DFT results

- bixbyite indium oxide, magnesium–vacancy pair moving on the indium sublattice, charge state -4: RPA+ on HSE06's orbitals (remark: The guest and the vacancy have formal charges of one sign, so they may repel, and be kept together only by the definition; this method missed its lab check) migration barrier (in all three dimensions) 2.02 eV
- La2HfIr4Si3 (P-4m2): DFT (r2SCAN) permittivity at 633 nm (ε1) 7.8, permittivity at 633 nm (ε2) 13
- (0 0 1) ZnNb5S12 surface (P2/c): r²SCAN+rVV10 surface ionization energy 6.2 eV
- Fe2CoSn3 (Cmmm): PBEsol+SOC (remark: doubtful: the result may owe much to the strain of another method's geometry) density of states within about 0.2 eV of the Fermi level 1.262 states/eV per atom, largest spin moment on one atom 1.988 μB
- CaZn4Si3 (P4/mmm): DFT (r2SCAN) states at the Fermi level 0.16 per eV per atom
- Y3NbN4 (Cmmm): DFT (r2SCAN) states at the Fermi level per eV per atom of its element (Y 4d) 0.19, states at the Fermi level per eV per atom of its element (Nb 4d) 0.84, states at the Fermi level per eV per atom of its element (N 2p) 0.10
- Y3Pd2Ge4 (C2/m): DFT (r2SCAN) interband ε2 (0.5 eV) 48, interband ε2 (0.75 eV) 31, interband ε2 (1 eV) 26, interband ε2 (1.25 eV) 21, interband ε2 (1.5 eV) 18, interband ε2 (2 eV) 17
- Y3Co4Ga2 (C2/m): DFT (r2SCAN) log moment slope with log volume 1.18, hydrostatic bulk modulus 90.2 GPa
- AuSn2 (Fm-3m): hybrid DFT (HSE06) volume 25 Å³/atom [experiment: AuSn2 (Pbca): volume = 23.88 Å³/atom (diffraction)]
- ZnNiTe (R3m): r²SCAN+rVV10 colour CIELAB (L*) 72, colour CIELAB (a*) 0.00, colour CIELAB (b*) 16, colour CIELAB (C*) 16
- Sr3PtCu (P2_1/m): DFT (r2SCAN) colour CIELAB (L*) 72, colour CIELAB (a*) 2, colour CIELAB (b*) 7, colour CIELAB (C*) 7
- Ca3Ag2Br8 (C2/m): r²SCAN+rVV10 shifted to the HSE06 gap refractive index at long wavelengths 1.85, electronic permittivity 3.42, refractive index at 589 nm 1.89, birefringence at long wavelengths 0.044, birefringence at 589 nm 0.048, Abbe number 29
- SrTiO3 (Imma), interstitial Ti: DD-RSH-CAM (remark: By its imaginary polar vibration the perfect crystal would distort at 0 K, and these numbers are for the undistorted form) transition level above valence band (+4/+3) 2.81 eV, transition level below conduction band (+4/+3) 1.50 eV
- Rb4CeAc3S8 (R-3m): r²SCAN+rVV10 site moments (Ce) 1.00 μB
- Ni8In2Sb (C2/m): DFT (r2SCAN) field gradient Vzz (In) 4.51 ×10²¹ V/m², field gradient's asymmetry (In) 0.73, quadrupole coupling size (In) 84.1 MHz, highest NQR line (In) 13.4 MHz, field gradient Vzz (Sb) -4.95 ×10²¹ V/m², field gradient's asymmetry (Sb) 0.42
- lapieite (CuNiSbS3), magnesium-for-copper substitution (Mg_Cu): hybrid DFT (HSE06) transition level above valence band (+1/0) 1.06 eV, transition level below conduction band (+1/0) 0.37 eV
- Li2MgCrRe2B6P12 (Cmc2_1): DFT (r2SCAN) lattice thermal conductivity along a at 300 K by the Boltzmann equation in r2SCAN 10.39 W/(m K), lattice thermal conductivity along b at 300 K by the Boltzmann equation in r2SCAN 9.99 W/(m K), lattice thermal conductivity along c at 300 K by the Boltzmann equation in r2SCAN 1.76 W/(m K), free path beyond which half of the heat is carried at 300 K by the Boltzmann equation in r2SCAN 39.7 nm, mean lattice thermal conductivity with one isotope of each element at 300 K by the Boltzmann equation in r2SCAN 7.67 W/(m K), share of the heat-carrying phonons' scattering that is by four-phonon collisions at 300 K by the Boltzmann equation in r2SCAN 7.6 %
- V2Ni9Ge (P4/mmm): r²SCAN+SOC orbital moments (spins along c, V) -0.011 μB, orbital moments (spins along a, V) -0.009 μB
- HfRu2Si2 (I4/mmm), gallium-for-silicon substitution (Ga_Si), 1 of 10 replaced: PET-OMat-S (machine-learned potential) substitution energy 1.4 eV
- KAcSnS4 (P2_1/m), tin-119 Mössbauer spectra: r²SCAN+rVV10 isomer shift against CaSnO3 or SnO2 (Sn) 1.22 mm/s, quadrupole splitting (Sn) 0.55 mm/s, field gradient Vzz (Sn) -6.64 ×10²¹ V/m², field gradient's asymmetry (Sn) 0.14
- YMn9Si2 (I4_1/amd): DFT (r2SCAN) field gradient Vzz (Y) 0.76 ×10²¹ V/m², field gradient's asymmetry (Y) 0.10, field gradient Vzz (Si) 3.20 ×10²¹ V/m², field gradient's asymmetry (Si) 0.21
- (11-20) Al2AsSb surface (P3m1), film 10.4 angstroms in thickness: HSE12 (remark: doubtful: it includes the strain energy of another functional's geometry) surface energy 0.6 J/m2
- CaMg14MnO16 (P4/mmm): r²SCAN+U shifted to the HSE06 gap onset of direct absorption at 1 per μm 5.42 eV, calculated onset above band gap 1.33 eV, onset of direct absorption at 10 per μm 6.61 eV, direct absorption at 589 nm 0.00 per μm, efficiency of an ideal solar cell 0.5 μm thick by direct absorption 0.0 %
- C14H12CdO7 (Ima2): r²SCAN+rVV10 distance to the next valence band 0.00 eV
- AgNbWO6 (P-31c): DFT (r2SCAN) nearest neighbours (W–O) 1.92 Å, nearest neighbours (Nb–O) 1.99 Å, nearest neighbours (Ag–O) 2.45 Å
- YSc6Zr (P-6m2): DFT (r2SCAN) magnetisation 0.25 T, spin polarisation at Fermi level -26 %
- Y6SiTe3S2 (C2/m), neutral vacancy on the yttrium sublattice (V_Y) (site 2 of 2), 36-atom host supercell, chemical potentials taken from the elemental phases: DFT (r2SCAN) formation energy 2.1 eV
- EuV2PoO8 (I-4m2): DFT (r2SCAN) electrons per atom (filled shells, Eu 5d) 1.0, band centre from the valence band top (filled shells, Eu 5d) -5.46 eV, electrons per atom (filled shells, Eu 4f) 6.6, band centre from the valence band top (filled shells, Eu 4f) -0.20 eV, electrons per atom (filled shells, V 3d) 2.9, band centre from the valence band top (filled shells, V 3d) -5.87 eV
- Ir12FeCo2 (I4/m): PET-OMat-S (machine-learned potential) elastic constant C44 227.8 GPa, Poisson's ratio (Hill average) 0.210, longitudinal speed of sound in a polycrystal 5.062 km/s, transverse speed of sound in a polycrystal 3.066 km/s, elastic Debye temperature 420.4 K
- BaLa2PtO5 (P4/mbm): DFT (r2SCAN) shear modulus 50.3 GPa, Young's modulus 133 GPa, Poisson ratio 0.32, density 8.08 g/cm³, hydrostatic bulk modulus 125 GPa, universal anisotropy index 0.22
- ZnSnSiO5 (P2_1/c): r²SCAN+rVV10 energy above competing phases 53 meV/atom
- HfTa4C4 (I4/m): DFT (r2SCAN) formation energy -0.7 eV/atom